Computed values

InLa3Mg (C2/m) by DFT-r2SCAN => atomic volume 32.6 Å³ per atom
BaGe3Pd (I4mm), -3% uniaxial strain along [110] by DFT (LDA) => atomic volume 20.5 Å³ per atom
TaPt4 (I4/m) by DFT-HSE06 => atomic volume 15.5 Å³ per atom
Pb2ScBiO6 (Fm-3m) by DFT (LDA) => atomic volume 13.6 Å³ per atom
CdF6In2Zn (P4/mmm), at 3 GPa by PET-OMAD-S (machine-learned potential) => atomic volume 14.9 Å³ per atom
zinc-blende InSb (F-43m) by DFT-PBEsol => atomic volume 34.6 Å³ per atom; vs experiment: volume = 34.12 Å³/atom (diffraction)
SrAlLaIn (P4mm) by DFT-r2SCAN => atomic volume 30.7 Å³ per atom
Yb4O4Se3 (C2/m) by DFT-r2SCAN => atomic volume 17.7 Å³ per atom